Simulation summary

Compound	Symmetry	Case	lab value	Theory	Remark	Volume [Å³/atom]
HgTe	P63/mmc	under 1 GPa pressure	HgTe (F-43m) at ambient pressure: volume 34.01 Å³/atom (diffraction)	r²SCAN	doubtful: it relaxed to a cell whose proportions differ from the given one's by over 8%	35.0
NaSi2N3	Cmc21	-	volume 10.59 Å³/atom (293 K, diffraction)	r²SCAN	-	10.5
Tl3ThF7	Cmcm	-	Tl3ThF7 (P21/m): volume 17.95 Å³/atom (293 K, diffraction)	r²SCAN	-	17.8
MoZrBa2O6	P4/mmm	-	-	r²SCAN+U	-	14.2
2H-CuScO2	P63/mmc	-	volume 12.79 Å³/atom (250 K, diffraction)	PBEsol	-	12.6
Sn4Au	I41/a	-	Sn4Au (Aea2): volume 24.84 Å³/atom (diffraction)	PBEsol	-	25.2
MgCrRh4Ga2	P4/mmm	-	-	PBEsol	-	13.5
AlV3Nb2	R-3m	-	-	r²SCAN+D3(BJ)	-	14.9
Ge2BiSbSe5	Cm	-	-	r²SCAN	-	27.6
La3Te2S	P-3m1	-	-	r²SCAN	-	31.1
AlLiO2	Aem2	-	AlLiO2 (P41212): volume 10.52 Å³/atom (diffraction)	MACE-MPA-0 (machine-learned potential)	-	10.6
La4Sr2As3N2	I4/mmm	-	-	r²SCAN+rVV10	-	26.7
PtAg	P4/nmm	2/2 superlattice	-	PBEsol	-	15.7
Cd2PbBaF8	I-4m2	-	-	r²SCAN	-	15.6
ZrCu2Rb2S4	C2/m	-	-	r²SCAN+rVV10	-	21.5
BiPt7	Fm-3m	-	-	r²SCAN	-	16.4